Simulation summary

We ran DFT-HSE06 on α-dimanganese silicate and found that its Debye temperature is 521 K. As measured, it has a Debye temperature of 533 K (single crystal, from elastic constants, mean sound speed from measured single-crystal elastic constants).

When monoclinic caesium dihydrogen phosphate (No. 11) is calculated with DFT-HSE06, the Debye temperature is 231 K.

We ran B3LYP on manganese metagermanate (No. 61) and found that its Debye temperature is 422 K. Measurements on it find a Debye temperature of 230 K (orthopyroxene (enstatite type), calorimetric, from heat capacity between 15.6 and 29 K).